First-principles data

Br8CsFe2K (space group P-1, #2) | r2SCAN+U+rVV10 | TN 24 K | magnetic transition temperature (MFA) 32 K | Weiss temperature -17 K | magnon bandwidth W 4.1 meV | max. magnon speed 1.9 km s⁻¹ | magnon velocity (minimum) 1.4 km s⁻¹
C3Hf2Nb2(001) slab (space group C2/m, #12), 16.0 Å film | rev-vdW-DF2 (remark: doubtful: it includes the strain energy of another functional's geometry) | surface energy σ 2.57 J/m²
CoNiIn12 (space group I4/mmm), -1.5% biaxial strain in the (110) plane | DFT-r2SCAN | unit cell dimension a 6.336 angstrom | length of lattice vector c 15.89 angstrom | crystal density 7.787 g/cc | average distance from each atom to its closest neighbor 2.821 angstrom | min. In–1NN distance 2.664 angstrom | maximum first-shell bond length around indium 3.379 angstrom
LiRbTe3U (space group Cmcm, #63) | r2SCAN+rVV10 | largest on-site spin moment (sphere-integrated) 2.16 Bohr magnetons
GeSi3Ti2 (space group Pmmn, #59), Ge 3d core level, reference: germanium, in space group 227 | DFT-r2SCAN | binding energy with respect to EF 29.07 eV | core-electron binding energy shift (ΔCEBE) -0.29 eV | initial-state term of the binding energy shift ΔEB -0.04 eV | core-level shift due to final-state effects -0.24 eV
NiPdZnGa (space group F-43m) | DFT-r2SCAN | lightness in the CIE L*a*b* color space 72 | a* 6 | CIELAB yellow-blue coordinate b* -3 | C* value in CIELAB color space 7
SiSnTe2Zr2 (space group P-4m2, #115) | DFT-r2SCAN | g(EF) 0.15 per eV per atom
Na2O3Ti (space group C2/c, #15) | DFT-r2SCAN | specific heat cv at 298 K 0.825 J g⁻¹ K⁻¹
CrNb2V3 (space group R-3m, #166) | DFT-r2SCAN | lightness in the CIE L*a*b* color space 83 | a* -2 | CIELAB yellow-blue coordinate b* 2 | C* value in CIELAB color space 3
Ac2O2Se (space group P-3m1, #164) | the Bethe-Salpeter equation (on r2SCAN's bands) | BSE binding energy of the lowest singlet exciton 0.252 eV | energy of the first non-dark singlet exciton relative to the lowest singlet 0.000 meV
YMoB4 (space group Pbam) | r2SCAN with spin–orbit coupling (remark: The undoped crystal's own electrons and holes change the coefficient by 10 μV/K or more up to 10¹⁸ per cm³ at 300 K, up to 10¹⁹ at 600 K and up to 10²⁰ at 900 K, and the second set's often at heavier doping and lower temperature too. Those values, of which some even have their sign reversed, hang on the gap, and on giving electrons and holes the same relaxation time. r2SCAN usually makes a gap too narrow. HSE06 gives these bands a gap of 0.54 eV) | intrinsic Scc(300 K) 280 uV/K | intrinsic Scc(600 K) 169 uV/K | intrinsic Scc(900 K) 113 uV/K
CaRu4As12 (space group Im-3) | DFT-r2SCAN | η of the EFG at As 0.54 | absolute value of the nuclear quadrupole coupling constant of arsenic 100 MHz | highest zero-field quadrupole resonance frequency of the As nuclei 52.6 MHz
RaMnF5 (space group P212121) | r2SCAN+U | Vzz(Ra) -5.95 ×10²¹ V/m² | η of the EFG at Ra 0.78 | Vzz(Mn) -5.47 ×10²¹ V/m² | η of the EFG at Mn 0.28 | absolute value of the nuclear quadrupole coupling constant of manganese 43.6 MHz | highest zero-field quadrupole resonance frequency of the Mn nuclei 12.9 MHz
Ag2O6SrTe (space group P2_1/c, #14) | DFT-r2SCAN | Ag 4d orbital occupancy per atom 9.5 | mean energy of the filled silver 4d states measured from the valence band edge -3.01 eV | Te 5s orbital occupancy per atom 0.7 | mean energy of the filled tellurium 5s states measured from the valence band edge -9.62 eV | Te 5p orbital occupancy per atom 1.2 | mean energy of the filled tellurium 5p states measured from the valence band edge -5.72 eV
CdF8O2V2 (space group P-1, #2) | r2SCAN+rVV10 shifted to the HSE06 gap | principal refractive index at 589 nm (37° from b) 1.68 | refractive index n at 31° from [100] (λ = 589 nm) 1.71 | n (λ = 589 nm, E at 12° to c) 1.90
Cl6PaRb2 (space group P-3m1, #164) | r2SCAN+rVV10 | average volume per atom 30.1 Å³/atom
Ca2MgO8RaSi2 (space group P-3, #147) | DFT-r2SCAN | Vzz(Mg) 0.34 ×10²¹ V/m² | η of the EFG at Mg 0.00 | absolute value of the nuclear quadrupole coupling constant of magnesium 1.63 MHz | highest zero-field quadrupole resonance frequency of the Mg nuclei 0.490 MHz | Vzz(Si) -2.58 ×10²¹ V/m² | η of the EFG at Si 0.00
AlGaO3 (space group Pna2_1, #33), O vacancy defect, site 4a at 0.15 0.83 0.82 | DFT-HSE06 (remark: further charges may be stable) | (2+/1+) defect level above the top of the valence band 4.11 eV | (2+/1+) defect level below the bottom of the conduction band 1.17 eV | (1+/0) defect level above the top of the valence band 4.13 eV | (1+/0) defect level below the bottom of the conduction band 1.15 eV
C4LaN8RbSi(111) slab (space group I-4, #82) | r2SCAN+rVV10 (remark: perhaps lowered by a distortion) | surface energy σ 0.73 J/m²
La2CoSnO6 (space group P21/c), 119Sn Mössbauer spectrum | DFT-r2SCAN | Sn isomer shift relative to CaSnO3 or SnO2 0.20 mm/s | quadrupole splitting (QS) at the Sn site 0.15 mm/s | Vzz(Sn) -1.65 ×10²¹ V/m² | η of the EFG at Sn 0.71
CuHf3InIr2Sb2(021) slab (space group Imm2, #44) | DFT-r2SCAN (remark: may be polar) | surface energy σ 1.90 J/m²
I2K2ORb2 (space group I4/mmm, #139) | r2SCAN+rVV10 | Vzz(I) -0.99 ×10²¹ V/m² | η of the EFG at I 0.00 | absolute value of the nuclear quadrupole coupling constant of iodine 16.4 MHz | highest zero-field quadrupole resonance frequency of the I nuclei 4.92 MHz
Cd2MnI6 (space group P-31m) | DFT-HSE06 | calculated monolayer band gap 3.30 eV
Cu2ZnGeTe4 (space group I-4) | HSE06+D3 | E_f -0.22 eV per atom
Sc4IrIn3 (space group P4/mmm) | DFT-r2SCAN | average Bader charge of Sc 1.38 e | average Bader charge of Ir -1.98 e | average Bader charge of In -1.18 e
amorphous Zr85Ta9Si6 oxide | r2SCAN+rVV10 (remark: a learned potential made the glass; this method failed its lab check; its conductivities tend to be low) | 100 K thermal conductivity by the Allen-Feldman (AF) method 0.467 W/m-K | 150 K thermal conductivity by the Allen-Feldman (AF) method 0.672 W/m-K | 200 K thermal conductivity by the Allen-Feldman (AF) method 0.819 W/m-K | 250 K thermal conductivity by the Allen-Feldman (AF) method 0.922 W/m-K | 400 K thermal conductivity by the Allen-Feldman (AF) method 1.08 W/m-K | 500 K thermal conductivity by the Allen-Feldman (AF) method 1.13 W/m-K
Fe6Ge6Mn (space group P6/mmm, #191) | DFT-r2SCAN | spectral reflectance R(λ) at 450 nm 49 % | spectral reflectance R(λ) at 550 nm 51 % | spectral reflectance R(λ) at 633 nm 54 % | spectral reflectance R(λ) at 650 nm 55 %
Al2P4Sr3 (space group C2/c, #15) | DFT-r2SCAN | valence-band hole effective mass at an angle of 7° to the reciprocal axis c* 0.23 m_0 | hole effective mass along b 0.97 m_0 | valence-band hole effective mass at an angle of 7° to a 1.6 m_0
wolframite-type MgO4W (space group P2/c, #13), -1% biaxial strain in the (001) plane | HSE06+BSE | binding energy Eb of the lowest-energy direct exciton 1.100 eV | excitation energy of the lowest-lying bright excitonic state 4.134 eV | 589 nm refractive index with excitonic contributions included 2.199; vs measured: unstrained MgO4W (P2/c): refractive index 1.988 (at 633 nm, least principal value, prism coupler)
AgPbPr (space group P6_3mc, #186) | r2SCAN with spin–orbit coupling (remark: The undoped crystal's own electrons and holes change the coefficient by 10 μV/K or more up to 10²⁰ per cm³ at 300 K, up to 10²⁰ at 600 K and up to 10²⁰ at 900 K, and the second set's often at heavier doping and lower temperature too. Those values, of which some even have their sign reversed, hang on the overlap, and on giving electrons and holes the same relaxation time. r2SCAN can close a real gap. In the DFT code and without spin-orbit coupling, HSE06 gives these bands no gap) | undoped Seebeck coefficient at 300 K -23 uV/K | undoped Seebeck coefficient at 600 K -33 uV/K | undoped Seebeck coefficient at 900 K -33 uV/K
BaCuFeO5Pr (space group P4mm, #99) | DFT-r2SCAN | average screening-induced shift of the oxygen 1s level 0.86 eV
TiSnO3 (space group P21/m), self-trapped electron | r2SCAN+rVV10 | polaron self-trapping energy 0.47 eV | energy level below the conduction band minimum 1.21 eV | lattice deformation energy 0.74 eV | activation energy for hopping 0.11 eV